[MS2] diamond-cubic germanium (space group No. 227): longitudinal speed of sound = 5.24 km/s, transverse speed of sound = 3.19 km/s, Debye temperature = 371 K [measured: longitudinal speed of sound 5.32 km/s, transverse speed of sound 3.2 km/s (cubic), Debye temperature 374 K (compiled low-temperature limit)]
[r2SCAN+rVV10] amorphous silicon boron aluminum oxynitride (Si₀.₄₉B₀.₃₇Al₀.₁₄O₀.₇₃₂N₀.₆₇₅) (remark: a learned potential made the glass): longitudinal speed of sound = 7.69 km/s, transverse speed of sound = 4.42 km/s
[r2SCAN+rVV10] amorphous Si68Ca26B6 oxynitride with 45% N (remark: a learned potential made the glass): longitudinal speed of sound = 7.02 km/s, transverse speed of sound = 3.98 km/s
[RPBE] osbornite (titanium(III) nitride): longitudinal speed of sound = 9.75 km/s, transverse speed of sound = 5.82 km/s, Debye temperature = 896 K [measured: longitudinal speed of sound 9.4 km/s (Brillouin scattering), transverse speed of sound 5.72 km/s (Brillouin scattering), Debye temperature 650 K]